Simulation summary

When YMn2Ga5 in I4/mmm is calculated with r²SCAN, the resistivity–mean free path product along the worst axis is 37.6 ×10⁻¹⁶ Ω m².
When Pt6ZnBi in P4/mmm is calculated with r²SCAN, the average volume per atom is 16.1 Å³ per atom.
When DyNiIn in P-62m is calculated with r²SCAN, the plasma frequency ωp is 3.67 eV, the Fermi-surface rms average of vF is 3.22 ×10⁵ m/s, the λ × ρ0 is 14.4 ×10⁻¹⁶ Ω m², the min. plasma freq. is 3.01 eV, the largest principal value of ωp is 4.73 eV and the ρ0λ along the best axis is 8.96 ×10⁻¹⁶ Ω m².
We ran r²SCAN on FeIrZn in Imm2 and found that its average volume per atom is 13.5 Å³ per atom.
When RuAsP in Pmn2_1 is calculated with r²SCAN (remark: signs depend on the cell's orientation), the electronic contribution to the Pockels coefficient r33 is -0.57 pm/V, the electronic contribution to the Pockels coefficient r13 is -0.66 pm/V, the electronic contribution to the Pockels coefficient r23 is -0.16 pm/V, the electronic contribution to the Pockels coefficient r51 is -0.51 pm/V and the electronic contribution to the Pockels coefficient r42 is -0.15 pm/V.
When Ca4Nb2O9 in P1 is calculated with r²SCAN, the n(Nb 4d) per atom summed over filled states is 2.6, the barycentre of the filled part of the Nb 4d band referenced to the valence band edge Ev is -3.44 eV, the n(O 2p) per atom summed over filled states is 5.1 and the barycentre of the filled part of the O 2p band referenced to the valence band edge Ev is -1.89 eV.
When Pb2V3O9 in Cc is calculated with r2SCAN+U, the mean Pb Bader volume is 20.8 Å3, the mean V Bader volume is 7.3 Å3 and the mean O Bader volume is 14.2 Å3.
We ran HSE06 + spin-orbit coupling on electrons as charge carriers in YBiSe3 in P2_1/m and found that its thermoelectric power (TEP) at 600 K with doping of 1e+18 per cubic centimetre is -520 μV/K, its thermoelectric power (TEP) at 600 K with doping of 1e+19 per cubic centimetre is -325 μV/K, its thermoelectric power (TEP) at 600 K with doping of 1e+20 per cubic centimetre is -152 μV/K and its thermoelectric power (TEP) at 600 K with doping of 1e+21 per cubic centimetre is -37 μV/K.
We ran optB86b-vdW on PbBi2O4 in R-3m and found that its average volume per atom is 19.7 Å³ per atom.
When Sr2MnSbO6 in I4/m is calculated with r2SCAN+U, the T_Curie is 53 K, the magnetic ordering temperature in the mean-field approximation is 66 K, the θCW is 66 K, the spin wave (SW) bandwidth WSW is 11 meV, the spin-wave exchange stiffness D is 44 meV Å² and the exchange stiffness constant Aex is 0.57 pJ/m.
When RaGa(BO3)F2 in P6_3/m is calculated with r²SCAN, the principal EFG component Vzz at the Ra site is 1.15 ×10²¹ V/m², the Ra quadrupolar asymmetry parameter ηQ is 0.00, the principal EFG component Vzz at the Ga site is 6.12 ×10²¹ V/m², the Ga quadrupolar asymmetry parameter ηQ is 0.00, the magnitude of the Ga quadrupole coupling constant is 25.3 MHz and the position of the highest-frequency peak in the gallium NQR spectrum is 12.6 MHz.
When Cs2CePaSe4 in P2/m is calculated with r2SCAN+rVV10, the computed energy band gap is 0.00 eV.
We ran TM on L12 CrPt3 in Pm-3m and found that its N(E) within ~0.2 eV of EF is 1.143 states/eV per atom, its Fermi velocity averaged over the Fermi surface is 3.239 10⁵ m/s, its spin polarization ratio near the Fermi energy is 52.00 % and its maximum site-projected spin moment is 2.786 Bohr magnetons. In the lab, it shows an ordered moment of 2.88 μB (for Cr, polarized neutron diffraction).
When CsRb2AsF6 in R3 (using the CsRb2SbF6 cell parameters) is calculated with r²SCAN, the lowest optical-branch frequency at the BZ center (negative for an imaginary mode) is 54.75 cm⁻¹.
We ran r2SCAN+rVV10 shifted to the HSE06 gap on Sr3SiO in Pnma and found that its computed E_onset − Eg is 0.05 eV, its threshold energy for direct absorption of 10 per micrometer is 1.37 eV, its absorption coefficient at 589 nm from direct transitions is 24 per μm and its ideal solar conversion efficiency of a 0.5 micron thick PV cell without phonon-assisted absorption is 22.8 %.
When Hf4Fe3Ir in P4/mmm is calculated with LDA, the N(E) within ~0.4 eV of EF is 0.703 states/eV per atom, the spin polarization ratio near the Fermi energy is 18.00 %, the VRH shear modulus G is 60.56 GPa, the E_VRH is 165.4 GPa, the C11 is 272.7 GPa and the C12 is 157.9 GPa.
We ran r²SCAN on WMoC2 in Amm2 and found that its average volume per atom is 10.4 Å³ per atom.
We ran r²SCAN on Ti6Ni5Ga in P-1 and found that its Ti 3d partial density of states at the Fermi level per eV per Ti atom is 0.88, its Ni 3d partial density of states at the Fermi level per eV per Ni atom is 0.41, its Ga 4s partial density of states at the Fermi level per eV per Ga atom is 0.022 and its Ga 4p partial density of states at the Fermi level per eV per Ga atom is 0.33.
We ran r²SCAN on CaMg(CO3)2 in P-4n2 and found that its bulk modulus is 64 GPa. As measured, CaMg(CO3)2 (dolomite, ordered, R-3) has a bulk modulus of 94.9 GPa (single crystal, ultrasonic).
We ran r²SCAN on Hf3NiCu2Al3 in P-62m and found that its small-sphere absorption in water over the 400–700 nm range is 14 μm²/μm³ and its small-sphere absorption in water over the 700–1350 nm range is 5.0 μm²/μm³.
We ran r²SCAN on Pd8AgZn2 in C2/m and found that its optical reflectivity R at 450 nm is 56 %, its optical reflectivity R at 550 nm is 62 %, its optical reflectivity R at 633 nm is 65 % and its optical reflectivity R at 650 nm is 65 %.
We ran r²SCAN on Lu2OsAl3 in R-3m and found that its average volume per atom is 18.1 Å³ per atom.
We ran r²SCAN on TlCuScF6 in C2 and found that its E_hull is 56 meV atom⁻¹, its atomisation energy per atom is 4.60 eV/atom, its density ρ is 4.59 g/cm³ and its formation energy E_f calculated with spin–orbit coupling (SOC) is -2.879 eV/atom.
We ran r²SCAN on Ta5MoMn4 in P4/mmm and found that its unscreened intraband plasma energy is 4.49 eV, its lowest principal unscreened plasma frequency is 3.54 eV, its first (lowest) plasmon energy is 22.72 eV, its solar absorptance of an opaque sample is 42 %, its luminous transmittance of a 10 nm thick film is 11 % and its width of the hyperbolic region is 0.00 eV.
We ran HSE06 on the point defect S_As in Na3AsS3 in P2_13 and found that its (1+/1-) defect level above the top of the valence band is 1.65 eV and its (1+/1-) defect level below the bottom of the conduction band is 1.78 eV.
When ZnGaAlSe4 in I-4 is calculated with r2SCAN shifted to the HSE06 gap, the computed E_onset − Eg is 0.05 eV, the threshold energy for direct absorption of 10 per micrometer is 3.58 eV, the absorption coefficient at 589 nm from direct transitions is 0.00 per μm and the ideal solar conversion efficiency of a 0.5 micron thick PV cell without phonon-assisted absorption is 7.1 %.
We ran r2SCAN+rVV10 with HSE06 band edges on the point defect Co_Bi in Cs3Bi2Br9 perovskite (under the most favorable growth conditions for the defect) (remark: further charges may be stable) and found that its formation energy at the VBM for charge state 0 is 1.58 eV, its formation energy at the VBM for charge state -1 is 2.31 eV and its formation energy at the VBM for charge state -2 is 5.65 eV.
We ran r²SCAN on Ba2SrIn3 in Cmmm and found that its average volume per atom is 36.9 Å³ per atom.
When crystalline HfTiC2 on amorphous HfO2 with 2 O/nm² between them is calculated with r²SCAN (remark: a learned potential made the glass), the work function of the metal surface exposed by separating the interface is 4.656 eV and the unrelaxed work of adhesion is 3.748 J m⁻².
When Hf4MnCu in P4/mmm is calculated with PBEsol+DMFT, the largest paramagnetic-state d-shell local moment at long times is 0.857 Bohr magnetons, the largest instantaneous d-shell moment m_inst is 1.986 Bohr magnetons and the mass enhancement m*/m is 1.408.
When Y4Rh3Au in P4/mmm is calculated with r²SCAN, the plasma frequency ωp is 5.34 eV, the Fermi-surface rms average of vF is 6.09 ×10⁵ m/s, the λ × ρ0 is 12.0 ×10⁻¹⁶ Ω m², the min. plasma freq. is 4.88 eV, the largest principal value of ωp is 5.56 eV and the ρ0λ along the best axis is 11.7 ×10⁻¹⁶ Ω m².
When Sn substituting for Ga (site 3 of 3) in LaGa3 in C2/m (1 in 24) is calculated with PBEsol, the N(E) within ~0.4 eV of EF is 0.327 states/eV per atom.